r2SCAN+rVV10 predicts that a MgAl2O4(110) (Fd-3m)/BiInO3(100) (Pna21) junction has an ideal work of separation of 2.66 J/m^2, a d_min (film–substrate) of 1.81 angstrom and a dipole potential step across the interface of 0.09 eV.

r2SCAN+rVV10 shifted to the HSE06 gap predicts that ordered SnSe0.25S0.75 (Pm) has a computed absorption edge offset above Eg of 0.50 eV, an E_onset (direct absorption, α = 10/μm) of 1.99 eV, an α at 589 nm (direct transitions only) of 15 per μm and an ideal PCE at 0.5 μm absorber thickness (direct transitions only) of 18.9 %.

HSEsol+SOC predicts that AlZnRhIr (F-43m) has a lowest q = 0 optical phonon frequency ν_opt (minus sign if imaginary) of 192.1 1/cm.

r2SCAN meta-GGA gives Al3PdLa (I4mm) an aluminum 3p occupation number per atom of 2.1 and an occupied Al 3p band centre relative to EF of -2.77 eV.

MACE-MPA-0 (machine-learned potential) predicts that Sc2In2AlN5 (R3m) (R3m order with 12% unlike pairs) has a polycrystalline transverse sound velocity of 4.218 km s⁻¹ and an elastic-constant Debye temperature TD of 619.6 K.

HSE06 hybrid DFT gives VCuTlCs2Te4 (Pna21) a computed smallest direct gap of 1.28 eV and a computed SOC-corrected band gap of 1.26 eV.

r2SCAN+rVV10 predicts that Sr2PdBr (P21/m) has an interband contribution to ε2 at 0.5 eV of 31, an interband contribution to ε2 at 0.75 eV of 14, an interband contribution to ε2 at 1 eV of 8.1, an interband contribution to ε2 at 1.25 eV of 8.3, an interband contribution to ε2 at 1.5 eV of 5.8 and an interband contribution to ε2 at 2 eV of 5.8.

r2SCAN+U predicts that CuInF5 (C2/c) has an atomic volume of 13.3 A^3/atom.

r2SCAN meta-GGA predicts that AuCa3O (Pm-3m) has a reflectance (λ = 450 nm) of 19 %, a reflectance (λ = 550 nm) of 11 %, a reflectance (λ = 633 nm) of 62 % and a reflectance (λ = 650 nm) of 68 %.

r2SCAN meta-GGA gives Li2PtO3 (C2/m) a nearest-neighbour Pt–O distance of 2.03 angstrom and a nearest-neighbour Li–O distance of 2.09 angstrom.

r2SCAN meta-GGA gives Al3In3As4P2 (Cm) an atomic volume of 24.6 A^3/atom.

r2SCAN+rVV10 gives Y2La2O (P4/mmm) a worst-axis ρ0λ of 16.8 ×10⁻¹⁶ Ω m².

r2SCAN meta-GGA predicts that ZnPt4Si3 (Pm) has an average partial charge on platinum by Bader partitioning of -1.10 e, an average partial charge on zinc by Bader partitioning of 0.58 e and an average partial charge on silicon by Bader partitioning of 1.28 e.

r2SCAN meta-GGA predicts that CdNaKO2 (C2/m) has a bulk modulus K of 38 GPa.

HSE06 hybrid DFT predicts that Zr3N4 (Pnma) has a computed bandgap energy of 2.01 eV. Experiment gives it a band gap of 1.8 eV (optical absorption).

r2SCAN+D3 predicts that Heusler AlVMn2 (Fm-3m) has an atomic volume of 13.6 A^3/atom.

r2SCAN meta-GGA gives Sn-119 Moessbauer spectrometry of Sn2PdRhLa (P4/nmm) a mean isomer shift δ with respect to CaSnO3 or SnO2 of 1.72 mm/s.

DFT (PBEsol) gives C15 W2Hf a lowest q = 0 optical phonon frequency ν_opt (minus sign if imaginary) of 131.6 1/cm.

MACE-MPA-0 (machine-learned potential) gives Al3NiPtPdZr3 (P-6) an elastic modulus C44 of 72.59 GPa, a polycrystalline Poisson's ratio ν (Hill average) of 0.360, a polycrystalline longitudinal sound velocity of 4.956 km s⁻¹, a polycrystalline transverse sound velocity of 2.316 km s⁻¹ and an elastic-constant Debye temperature TD of 300.2 K.

r2SCAN with HSE06 band edges gives an Al_Zn center in ordered Mg0.25Cd0.5Zn0.25O (Imma) (at the defect's most favorable μ limit) (remark: further charges may be stable) a defect formation energy of the +1 charge state for EF at the valence band edge of -1.66 eV.

DFT (PBEsol) predicts that CoIrRuNb (Pmmm) (at 1.5 GPa) (remark: without LO-TO splitting) has a highest optical phonon frequency at Γ of 215 1/cm.

r2SCAN+SOC gives a (11-20)-oriented surface of InAuSb (P3m1) (6.1 Å slab) an electron work function of 4.53 eV.

r2SCAN+rVV10 gives an Au(100) (Fm-3m)/TaC(100) (Fm-3m) junction an ideal work of separation of 1.87 J/m^2, a d_min (film–substrate) of 2.29 angstrom and a junction contact potential of 1.49 eV.

r2SCAN meta-GGA predicts that AcLaO2Te (I4mm) (at 300 kelvin) has a lattice contribution to the thermal conductivity along a within one grain of size 100 nm of 6.1 W m-1 K-1, a b-axis κph within one 100 nm crystallite of 6.1 W m-1 K-1 and a c-axis lattice thermal conductivity of a single 100 nm grain of 1.8 W m-1 K-1.

r2SCAN meta-GGA predicts that SnPd6Sr2 (C2/m) has an E_form of -0.60 eV/atom.

r2SCAN meta-GGA predicts that La2Pt3CuAs4 (P-4m2) has a Cu quadrupolar coupling magnitude of 0.497 MHz and a highest nuclear quadrupole resonance frequency of copper of 0.248 MHz.

r2SCAN+rVV10 gives TcCs2O3F3 (P63mc) a self-trapping energy EST of a hole of 1.06 eV and a separation between the STH level and the top of the valence band of 2.56 eV.

r2SCAN+U predicts that VMg2CaF8 (Cmmm) has an elastic tensor component C44 of 23.4 GPa, an elastic tensor component C55 of 57.3 GPa and an elastic tensor component C66 of 13.4 GPa.

DFT (PBEsol) predicts that Ga4AuPt3Sr2 (P-4m2) (-1% (001) biaxial strain) has a near-Fermi-level density of states (DOS, window half-width ≈ 0.2 eV) of 0.508 states/eV per atom, a strain energy of 0.747 meV/atom and an average in-plane stress (tensile positive) of -0.533 GPa.

r2SCAN+U gives V4Ta4Sr7LiO24 (P1) a mass per unit volume of 6.53 g/cm3 and an energy above the lowest-energy combination of other phases of 25 meV/atom.

r2SCAN meta-GGA gives Rh2VCa (P4/mmm) a color coordinate L* of 81, a redness (a*) of -3, a CIELAB b* of 2 and a colour coordinate C* (CIELAB) of 4.

r2SCAN meta-GGA predicts that PtMg (P4/mmm) has an elastic tensor component C11 of 244 GPa, an elastic tensor component C12 of 70.0 GPa, an elastic tensor component C13 of 113 GPa, an elastic tensor component C33 of 168 GPa, an elastic tensor component C44 of 86.4 GPa and an elastic tensor component C66 of 63.9 GPa.